When NiIrSi (F-43m) is calculated with OFR2, the magnetic moment per atom is 0.00 μB/atom.

When a random alloy of Ir0.254Pd0.746 (Fm-3m) is calculated with DFT (r2SCAN), the volume per atom is 14.7 Å³ per atom.

When L21 NbRu₂Al is calculated with AM05+SOC, the enthalpy of formation is -0.63 eV per atom.

When CsTlIn₂Cl₄ (#10) is calculated with DFT (PBEsol), the bulk modulus B is 21 GPa.

When TaNbRu2Ni4 (Pmm2) is calculated with DFT (PBEsol), the enthalpy of formation is -0.30 eV per atom.

We ran r2SCAN with HSE06 band edges on a selenium-on-phosphorus substitution in FeSi₄P₄ (#1) (1a site, fractional coordinates 0.16, 0.01, 0.31, growth limit where the defect forms most readily) and found that its defect formation energy E^f for a mid-gap Fermi level is 0.78 eV.

When Fe₆Zn₂CN (#12) is calculated with DFT (r2SCAN), the relative change in magnetic moment per unit volumetric strain, (dM/M)/(dV/V) is 0.87 and the incompressibility K is 163 GPa.

We ran r2SCAN+rVV10 on C18H26N2O10P2 (P-1) and found that its mh* (2° from b) is 3.1 mₑ and its m*h (19° off [10−1]) is 38 mₑ.

When a cubic rubidium hexachlorotellurate (111)/cubic cesium hexachloroplatinate (111) heterostructure is calculated with r2SCAN+rVV10 with HSE06 band edges, the VBO (film relative to the substrate) is 1.03 eV and the CBO (film relative to the substrate) is 0.949 eV.

When ilmenite-type NaNbO₃ (#148) is calculated with optB88-vdW, the theoretical Eg^dir is 3.913 eV. Experimentally, NaNbO3 (Pbcm) has a smallest direct gap of 4.45 eV (295 K, spectroscopic ellipsometry).

When Sr₂CuCrO₃S (#59) (two-up, two-down spin sequence) is calculated with DFT (PBEsol), the maximum site-projected spin moment is 2.598 Bohr magnetons and the energy relative to the ferromagnetically initialized state is -7.444 meV per Cr atom.

When a configurationally random alloy of BaₓSr₁₋ₓO (x = 0.369) (#225) is calculated with hybrid DFT (HSE06), the theoretical band gap is 4.01 eV.

We ran r2SCAN+U on Ba₂Cr₂Ti₄O₁₃ (#12) and found that its elastic stiffness C44 is 86.5 GPa, its elastic stiffness C55 is 58.0 GPa, its elastic stiffness C66 is 83.7 GPa, its elastic stiffness C15 is 1.9 GPa, its elastic stiffness C25 is 8.3 GPa and its elastic stiffness C35 is 10.5 GPa.

When Ca4As2Se (Fd-3m) (at 300 K) is calculated with r2SCAN+rVV10, the median phonon mean free path for heat conduction is 51 nm, the κ-weighted median phonon speed is 2.0 km/s and the median lifetime of heat-carrying phonons is 22 ps.

We ran DFT (r2SCAN) on a (0001)-oriented surface of Sc₆MoO₁₂ (#148) (outermost layer 3 O, subsurface 3 O and 3 Sc, from the bulk band edges) and found that its VBM depth below vacuum is 7.00 eV.

When VMo₄ (#12) is calculated with DFT (r2SCAN), the Vzz(V) is -0.41 ×10²¹ V/m², the quadrupole asymmetry parameter for vanadium is 0.33, the magnitude of the V quadrupole coupling constant is 0.511 MHz and the highest NQR transition frequency for V is 0.108 MHz.

We ran hybrid DFT (HSE06) on MgCN2 (R-3m) (-1% biaxial strain in the (11-20) plane) and found that its volume per atom is 10.8 Å³ per atom.

We ran DFT (PBEsol) on SnGe₅Si₂ (#25) and found that its volume per atom is 23.5 Å³ per atom.

When TlTiWO₅F (#46) is calculated with DFT (r2SCAN), the E(VB) − E(VB−1) is 0.00 eV.

When the 189Os Mössbauer effect in BaOsO₄Br (#12) is calculated with r2SCAN+rVV10, the Os Mössbauer isomer shift with respect to the ¹⁸⁹Ir source is -2.44 mm/s.

When BaLa5Cr5TiO18 (P3) is calculated with r2SCAN+U, the minimum titanium–oxygen bond distance d_min is 1.92 angstrom, the minimum chromium–oxygen bond distance d_min is 1.97 angstrom, the minimum lanthanum–oxygen bond distance d_min is 2.43 angstrom and the minimum barium–oxygen bond distance d_min is 2.65 angstrom.

When Gd₂CCl (#166) is calculated with DFT (r2SCAN), the maximum ρλ over the transport axes is 57.1 ×10⁻¹⁶ Ω m² and the spin polarization of the current is 15 %.

We ran r2SCAN shifted to the HSE06 gap on BiSc₂RuO₈ (#65) and found that its refractive index na at 589 nm is 3.08, its real part of the refractive index for E ∥ b at 589 nm is 2.45 and its RI at 589 nm (along c) is 3.35.

When Ca₃AuSn₂ (#123) is calculated with DFT (r2SCAN), the lightness (L*) is 83, the CIE a* is 1, the CIELAB b* is 17 and the C* (CIELAB color) is 17.